* thallium lanthanum samarium telluride (Tl₃LaSm₂Te₆) (C2/m, monoclinic): HSE06 (remark: 4f levels left out) calculated smallest direct gap 1.89 eV, bandgap calculated with spin–orbit coupling (SOC) 0.96 eV, calculated min. direct gap (incl. SOC) 1.72 eV
* potassium magnesium chloride (K₄MgCl₆) (R3̄c, rhombohedral): HSE06 calculated smallest direct gap 6.42 eV
* ordered SrSe₀.₇₅S₀.₂₅ (R3̄m, rhombohedral): HSE06 calculated smallest direct gap 3.70 eV, bandgap calculated with spin–orbit coupling (SOC) 2.96 eV, calculated min. direct gap (incl. SOC) 3.59 eV
* Bi₄Si₃O₁₂ (I4̄3d, cubic): r2SCAN calculated smallest direct gap 4.63 eV, bandgap calculated with spin–orbit coupling (SOC) 3.97 eV [experiment: optical gap 4.35 eV (single crystal, transmission cut-off wavelength)]
* PbInPuBr6 (P-31c): r2SCAN+rVV10 calculated smallest direct gap 1.09 eV, bandgap calculated with spin–orbit coupling (SOC) 0.90 eV
* barium aluminum phosphide (Ba₃Al₂P₄) (C2/c, monoclinic): HSE06 calculated smallest direct gap 1.79 eV
* Ra2CuScO4 (P4/mmm): HSE06 calculated smallest direct gap 3.76 eV, bandgap calculated with spin–orbit coupling (SOC) 3.53 eV, calculated min. direct gap (incl. SOC) 3.75 eV
* calcium tin oxide (Ca₂SnO₄) (Pbam, orthorhombic): HSE06 calculated smallest direct gap 4.57 eV [experiment: band gap 5.05 eV]
* CsCdZnCl5 (C2/c): HSE06 calculated smallest direct gap 4.82 eV, bandgap calculated with spin–orbit coupling (SOC) 4.74 eV
* strontium tantalum sulfide (SrTa₄S₈) (C2/m, monoclinic): HSE06 calculated smallest direct gap 0.28 eV
* Bi₂RhSe₄Br (C2/m, monoclinic): r2SCAN+rVV10 calculated smallest direct gap 0.68 eV, bandgap calculated with spin–orbit coupling (SOC) 0.42 eV
* Mg₂SiO₄ (Pmma, orthorhombic): HSE06 calculated smallest direct gap 5.54 eV [experiment: Mg2SiO4 (forsterite, Pnma): band gap 8.7 eV (300 K, normal-incidence specular reflectance)]
* Ca2BeSi2O7 (P-421m): HSE06 calculated smallest direct gap 7.21 eV
* CsMn₂SbBr₂ (Pnma, orthorhombic): r2SCAN calculated smallest direct gap 1.84 eV
* barium calcium palladium oxide (BaCaPd₂O₅) (P2₁, monoclinic): r2SCAN calculated smallest direct gap 0.77 eV
* hematite (Fe₂O₃): PBE+U calculated smallest direct gap 1.91 eV [experiment: smallest direct gap 2.58 eV (corundum, photoelectrochemical spectral response)]
* LiBrF₄ (I4̄, tetragonal): HSE06 calculated smallest direct gap 5.32 eV, bandgap calculated with spin–orbit coupling (SOC) 5.19 eV
* AlSbO4 (P-421m): HSE06 calculated smallest direct gap 3.72 eV
* C₁₂H₁₄N₂O₁₀U (P1̄, triclinic): HSE06 calculated smallest direct gap 3.79 eV, bandgap calculated with spin–orbit coupling (SOC) 3.57 eV, calculated min. direct gap (incl. SOC) 3.59 eV
* Ba₅I₂O₁₂ (Pnma, orthorhombic): HSE06 calculated smallest direct gap 4.61 eV, bandgap calculated with spin–orbit coupling (SOC) 4.62 eV, calculated min. direct gap (incl. SOC) 4.62 eV
* cesium neodymium zinc telluride (CsNdZnTe₃) (Cmcm, orthorhombic): r2SCAN+rVV10 (remark: 4f levels left out) calculated smallest direct gap 1.66 eV, bandgap calculated with spin–orbit coupling (SOC) 1.41 eV, calculated min. direct gap (incl. SOC) 1.44 eV
* Dy6SeO12 (R-3): r2SCAN (remark: 4f levels left out) calculated smallest direct gap 2.76 eV
* calcium magnesium fluoride (CaMgF₄) (C2/c, monoclinic): HSE06 calculated smallest direct gap 9.33 eV, bandgap calculated with spin–orbit coupling (SOC) 9.29 eV
* C₁₇H₁₇N₃Zn (C2/c, monoclinic): HSE06 calculated smallest direct gap 2.67 eV, bandgap calculated with spin–orbit coupling (SOC) 2.65 eV
* copper scandium fluoride (CuScF₅) (C2/c, monoclinic): HSE06 calculated smallest direct gap 5.15 eV
* sodium barium ruthenium oxide (Na₂Ba₄Ru₂O₁₁) (Amm2, orthorhombic): r2SCAN calculated smallest direct gap 0.17 eV
* InMo3O6 (Cm): r2SCAN calculated smallest direct gap 0.40 eV
* C₁₃H₉BF₂N₂S (Cc, monoclinic): HSE06 calculated smallest direct gap 2.31 eV, bandgap calculated with spin–orbit coupling (SOC) 2.31 eV
* thorium tin oxide (Th₂SnO₅) (P4/nmm, tetragonal): HSE06 calculated smallest direct gap 2.49 eV
* KTP-type AgTiO(PO₄): HSE06 calculated smallest direct gap 4.20 eV, bandgap calculated with spin–orbit coupling (SOC) 4.10 eV
* yttrium molybdenum nitride (YMo₂N₅) (Pnma, orthorhombic): r2SCAN calculated smallest direct gap 1.30 eV
* silver zinc gallium selenide (AgZnGaSe₃) (Cm, monoclinic): HSE06 calculated smallest direct gap 1.18 eV